Calculated properties

Al1 Pt5 Ti4 (P4/mmm) was studied in r2SCAN, where its mean Bader basin volume (Ti) equals 9.6 Å³, its mean Bader basin volume (Pt) equals 22.0 Å³ and its mean Bader basin volume (Al) equals 7.0 Å³.
In experiments on Bi2Se3 (R-3m), the bulk modulus is 32.9 GPa (powder, equation-of-state fit). paraguanajuatite (Bi<sub>2</sub>Se<sub>3</sub>) was studied in r²SCAN+D3, Reuss's bound, as under hydrostatic pressure, where its bulk modulus equals 29 GPa.
Within the study of adsorption in HSE06 (starting from r²SCAN+rVV10's structures), ordered Ge<sub>0.75</sub>Si<sub>0.25</sub>Te(210) surface (Pmn2<sub>1</sub>) is found to have an adsorption energy of O by HSE06 of -0.41 eV, an adsorption energy of S by HSE06 of -0.42 eV and an adsorption energy of O less that of S by HSE06 of 0.01 eV.
In the lab, Ag1 Al1 S2 (I-42d) shows a band gap of 3.13 eV (single crystal, room-temperature gap) and a band gap of 3.19 eV (the energy of the direct band-edge exciton, at 300 K, by thermoreflectance spectroscopy, on a single crystal). Within HSE06, Ag1 Al1 S2 (P3m1) is found to have a calculated least direct gap of 2.94 eV and a calculated band gap with spin-orbit coupling of 2.84 eV.
Within r2SCAN, Al2 Cu2 Mn1 Ni1 (P4/mmm) is found to have a density of 6.48 g/cm³, a cohesive energy of 4.15 eV/atom and a states at Fermi level of 0.322 per eV per atom.
Within r²SCAN+rVV10 with HSE06 band edges, P42/nmc HfO2(100) on I23 Bi12SiO20(110) is found to have a valence offset (film less substrate) of -0.83 eV.
LaSn3NbW3O16 (P1) was studied in an independent-particle absorption spectrum (r²SCAN, shifted to HSE06's gap), where its calculated height of the onset of absorption above the band gap equals 0.11 eV, its birefringence at 589 nm equals 0.118 and its refractive index at 589 nm equals 2.24.
Within r2SCAN, CuMnVS4 (Imma) (at 600 K) (remark: metallic, and in good metals electrons carry most of the heat; the lattice part leaves out scattering by electrons, so may be too high) is found to have a lattice thermal conductivity within one 100 nm grain (a) of 1.9 W/(m K), a lattice thermal conductivity within one 100 nm grain (b) of 2.1 W/(m K) and a lattice thermal conductivity within one 100 nm grain (c) of 2.2 W/(m K).
Cu1 Ir1 O4 (Cmmm) was studied in r2SCAN, where its magnetic moment equals 0.00 μB per atom.
Within r²SCAN+U, Ba3 O9 U2 Y1 (Cm) is found to have a mean Bader charge (Ba) of 1.58 e, a mean Bader charge (Y) of 2.21 e, a mean Bader charge (U) of 2.64 e and a mean Bader charge (O) of -1.36 e.
RbCoMnSe3 (P21/m) was studied in r2SCAN, where its field gradient Vzz (Rb) equals -4.07 ×10²¹ V/m², its field gradient's asymmetry (Rb) equals 0.91, its quadrupole coupling size (Rb) equals 13.1 MHz, its highest NQR line (Rb) equals 7.42 MHz, its field gradient Vzz (Co) equals 3.54 ×10²¹ V/m² and its field gradient's asymmetry (Co) equals 0.78.
Within HSE06, Li1 O2 (Pbca) is found to have a sizes of the largest moments within atomic spheres (O) of 0.31 μB.
Selenium-site fluorine (F<sub>Se</sub>) in ordered CdTe<sub>0.5</sub>Se<sub>0.5</sub> (P-4m2) was studied in r²SCAN+rVV10 with HSE06 band edges, where its transition level above valence band (+1/-1) equals 1.23 eV and its transition level below conduction band (+1/-1) equals 0.12 eV.
Ca3BPO3 (P63/mmc) was studied in PBEsol+D3(BJ) (remark: without LO-TO splitting), where its highest zone-center phonon equals 1326 cm⁻¹.
Within a dielectric-dependent hybrid + SOC, YAl0.25In0.75O3/BaTi0.25Ge0.75O3 on PrScO3(001) (remark: this method failed a lab check: barrier for electrons) is found to have an electron barrier from the first layer into the second of -2.073 eV.
Within PBEsol, O1 Ti6 (P-31m) (+2% uniaxial deformation along [11-20], cell otherwise fixed) is found to have a density of states within about 0.2 eV of the Fermi level of 0.780 states/eV per atom, an energy relative to the unstrained cell of 4.139 meV/atom and a uniaxial stress, positive in tension of 4.371 GPa.
Within revPBE0, BiNS2F6 (Cmmm) (+1.5% shear strain between [100] and [010]) is found to have a calculated smallest direct gap of 3.686 eV.
B4 Sc3 (Immm) was studied in PBEsol, where its bulk modulus equals 135 GPa.
Within r2SCAN, ZrNbMo2 (P4/mmm) is found to have an interband ε2 (3 eV) of 20 and an interband ε2 (5 eV) of 17.
Gd1 In1 O3 (P6<sub>3</sub>cm) was studied in r2SCAN, where its electrons per atom (filled shells, Gd 5d) equals 1.1, its band centre from the valence band top (filled shells, Gd 5d) equals -2.17 eV, its electrons per atom (filled shells, Gd 4f) equals 7.1, its band centre from the valence band top (filled shells, Gd 4f) equals -1.98 eV, its electrons per atom (filled shells, In 5s) equals 0.6 and its band centre from the valence band top (filled shells, In 5s) equals -4.74 eV.
Within r²SCAN+U and HSE06, Ag1 F6 Mn1 (P-1) is found to have a strongest infrared line of 544 cm-1, a strongest infrared line's intensity of 1039 km/mol, a total infrared intensity of 3079 km/mol and a highest polar longitudinal frequency of 730 cm-1.
Na2 Se4 Tb1 Tm1 (P2/m) was studied in r²SCAN+rVV10 shifted to the HSE06 gap, where its refractive index at long wavelengths equals 2.37, its electronic permittivity equals 5.62, its refractive index at 589 nm equals 2.52, its birefringence at long wavelengths equals 0.133, its birefringence at 589 nm equals 0.182 and its onset of direct absorption at 1 per μm equals 3.57 eV.
Within r2SCAN, Mo3Ag2Si5 (P4/nmm) is found to have a density of 7.48 g/cm³, an energy above competing phases of 44 meV/atom, a cohesive energy of 4.92 eV/atom and a states at Fermi level of 0.20 per eV per atom.
Hf<sub>0.64</sub>Sr<sub>0.22</sub>Sc<sub>0.14</sub>O<sub>1.29</sub>N<sub>0.28</sub> glass was studied in r²SCAN+rVV10 (remark: a learned potential made the glass; this method failed its lab check; its conductivities tend to be low), where its Allen-Feldman thermal conductivity (600 K) equals 0.830 W/(m K).
ordered AlP<sub>0.5</sub>As<sub>0.25</sub>Sb<sub>0.25</sub> (Amm2) (-1.5% isotropic strain within the (001) plane) was studied in GFN1-xTB (tight binding), where its volume equals 21.9 Å³ per atom.
Mg1 Mn1 O7 P2 (C2) was studied in r²SCAN+U, where its largest atomic moment equals 4.24 μB, its magnetisation equals 0.00 T and its lead of parallel spins over the best other order equals -1 meV per magnetic atom.
Ir3 Si2 Y1 (Imma) was studied in r2SCAN, where its elastic constant (C44) equals 137 GPa, its elastic constant (C55) equals 92.5 GPa and its elastic constant (C66) equals 90.5 GPa.
Germanium-site gallium (Ga<sub>Ge</sub>) in zincblende Ge<sub>0.5</sub>Si<sub>0.5</sub> was studied in HSE06, where its transition level above valence band (0/-1) equals 0.03 eV.
Within r²SCAN+rVV10, Tl2Pu2HfSe6 (C2/m) is found to have an electron mass (at 15° from a) of 5.2 m_e, an electron mass (along b) of 5.5 m_e and an electron mass (at 15° from the normal to the ab plane) of 20 m_e.
Within r2SCAN, Lu4 O12 Zr3 (P1) (600 K) is found to have a cubic forces at classical thermal displacements percent of harmonic of 19, a four phonon percent of heat carrying phonons scattering of 22 and a tunnelling percent of conductivity of 42.
Within r²SCAN with HSE06 band edges, AlGaN<sub>2</sub>(000-1) contacted by Y<sub>3</sub>Si<sub>5</sub> (remark: this method failed its lab check) is found to have a hole barrier of 3.03 eV.
Within r²SCAN+rVV10, ordered Mg<sub>0.5</sub>Zn<sub>0.5</sub>Te<sub>0.5</sub>Se<sub>0.5</sub> (R3m) is found to have a highest mode slope of 9.4 cm-1/GPa, a highest mode Gruneisen parameter of 1.73, a least Gruneisen parameter of modes from 50 cm-1 of 0.7 and a bulk modulus of 51 GPa.